Computed values

Calculations on Co₂FeGa in #225 with DFT (r2SCAN) yield a C11 of 284 GPa, a C12 of 163 GPa and a C44 of 152 GPa. With hybrid DFT (HSE06), we obtain for Mn3Sn2Se2 in R-3m a maximum spin magnetic moment on a single atom of 3.490 μB. Calculations on the (001) surface of CaFeGaO4 in Cmcm (ending in half a plane of CaO2 over FeGaO2, CaO2, FeGaO2, CaO2, FeGaO2, CaO2 and FeGaO2, from the bulk band edges) with hybrid DFT (HSE06) yield a surface ionisation energy of 5.31 eV. With HSE06 + SOC, we obtain for hole-type charge carriers in AgCu₂VSe₄ in #111 a max. power factor/τ (T = 300 K) of 13 ×10¹⁰ W/(m K² s), a max. power factor/τ (T = 600 K) of 32 ×10¹⁰ W/(m K² s) and a max. power factor/τ (T = 900 K) of 50 ×10¹⁰ W/(m K² s). Calculations on tetragonal ZrO₂(001)/ZnSe(100) with r²SCAN+rVV10 yield a work of interfacial separation of 0.431 J/m², a minimum interfacial distance of 2.04 Å and an interface dipole barrier of -0.787 eV. With DFT (r2SCAN), we obtain for Li2CoGeS4 in Pc (at 600 K) an intragranular κ_lat along the a axis (grain size 100 nm) of 3.2 W/m-K, a b-axis κ_ph within one 100 nm crystallite of 2.7 W/m-K and a lattice contribution to the thermal conductivity along c within one grain of size 100 nm of 2.9 W/m-K. With r²SCAN+rVV10, we obtain for C13H15N3S in Cc a ΔE_hull of 220 meV atom⁻¹, a cohesive energy E_c of 4.77 eV/atom and a ρ_calc of 1.39 g/cm^3. With DFT (r2SCAN), we obtain for TaW₈ in #139 an ε_2 at 0.5 eV excluding the intraband (Drude) term of 26, an ε_2 at 0.75 eV excluding the intraband (Drude) term of 29, an ε_2 at 1 eV excluding the intraband (Drude) term of 28, an ε_2 at 1.25 eV excluding the intraband (Drude) term of 29, an ε_2 at 1.5 eV excluding the intraband (Drude) term of 28 and an ε_2 at 2 eV excluding the intraband (Drude) term of 24. Calculations on NbRh₄In₃ in #139 with DFT (r2SCAN) yield an In 5p electron count per atom (filled states) of 2.1 and an E_F-referenced center of mass of the occupied In 5p partial DOS of -4.10 eV. Calculations on Sc on Y's site in Y3ScO6 in R-3 with r²SCAN with HSE06 band edges (remark: further charges may be stable) yield an unpaired-electron count n_unp at a net charge of +2 of 0.00, an unpaired-electron count n_unp at a net charge of +1 of 1, an unpaired-electron count n_unp at a net charge of 0 of 0.00 and an unpaired-electron count n_unp at a net charge of -1 of 1. Calculations on La2TiNbGe2 in P-4m2 (+1% biaxial strain in the (001) plane) with hybrid DFT (HSE06) yield a lowest optical phonon frequency at Γ (imaginary shown as negative) of 81.19 cm-1. With DFT-PBEsol, we obtain for AgTaN₂ in #122 (remark: doubtful) a S-wave velocity of the polycrystalline material of 1.418 km/s and an elastic Debye temperature θ_D of 197.1 K. With DFT (r2SCAN), we obtain for Sc₃O₅ in #2 an enthalpy of formation of -3.51 eV/atom. Calculations on SnBr2 in P42/mnm with revTPSS (remark: doubtful: it includes the strain energy of another functional's geometry) yield a ΔE (vs. Pnma phase) of 31.34 meV atom⁻¹. With DFT (r2SCAN), we obtain for LaNb(PO₄)₂(SO₄) in #9 an electron effective mass of 6.60 m₀. Calculations on HP-clinoenstatite MgSiO₃ (-2.25% biaxial strain in the (001) plane) with MS1 yield a volume per atom of 9.9 Å^3/atom. When unstrained MgSiO3 (Pbca) is measured, the volume is 10.41 Å³/atom (diffraction). Calculations on a CdO(100)/hexagonal BN(0001) stack with r²SCAN+rVV10 with HSE06 band edges yield a valence-band edge of CdO above that of BN of 0.267 eV and a conduction-band edge of CdO above that of BN of -4.37 eV. With r²SCAN+rVV10, we obtain for LaHBr₂ in #194 a phonon contribution to the Helmholtz free energy (T = 50 K) of 59 meV atom⁻¹, a phonon contribution to the Helmholtz free energy (T = 100 K) of 54 meV atom⁻¹, a phonon contribution to the Helmholtz free energy (T = 200 K) of 34 meV atom⁻¹, a phonon contribution to the Helmholtz free energy (T = 298 K) of 5 meV atom⁻¹, a phonon contribution to the Helmholtz free energy (T = 600 K) of -121 meV atom⁻¹ and a phonon contribution to the Helmholtz free energy (T = 1000 K) of -343 meV atom⁻¹. With DFT (r2SCAN), we obtain for the Ta₀.₆Ti₀.₄O₂.₃/4H-SiC interface (remark: a learned potential made the glass) a density of the dielectric of 5.520 g/cm^3 and an optical permittivity of the dielectric of 4.055. Calculations on holes in Na2AgAs in Cmcm with r²SCAN + SOC (remark: The undoped crystal's own electrons and holes change the coefficient by 10 μV/K or more up to 10¹⁸ per cm³ at 900 K, and the second set's often at heavier doping and lower temperature too. Those values hang on the gap, and on giving electrons and holes the same relaxation time. r2SCAN usually makes a gap too narrow. HSE06 gives these bands a gap of 1.22 eV) yield a Seebeck coefficient (1e+18 cm⁻³ doping, 900 K) of 528 uV/K, a Seebeck coefficient (1e+19 cm⁻³ doping, 900 K) of 515 uV/K, a Seebeck coefficient (1e+20 cm⁻³ doping, 900 K) of 322 uV/K and a Seebeck coefficient (1e+21 cm⁻³ doping, 900 K) of 146 uV/K. With r²SCAN+rVV10, we obtain for Lu2Si2O7 in Fd-3m a calculated minimum direct band gap of 5.898 eV. In experiments on Lu2Si2O7 (C2/m), the optical gap is 7.15 eV (10 K, exciton peak in synchrotron VUV luminescence excitation). Calculations on InGaSeTe in #156 (-1.5% biaxial strain in the (0001) plane) with HSE06+D3 yield a volume per atom of 29.9 Å^3/atom. Calculations on NaPu₄O₁₂ in #2 with r²SCAN+U yield a volume per atom of 16.3 Å^3/atom. With HSE06 + SOC, we obtain for hole-type charge carriers in YAgSi in #189 a max. power factor/τ (T = 300 K) of 7.4 ×10¹⁰ W/(m K² s), a max. power factor/τ (T = 600 K) of 15 ×10¹⁰ W/(m K² s) and a max. power factor/τ (T = 900 K) of 21 ×10¹⁰ W/(m K² s).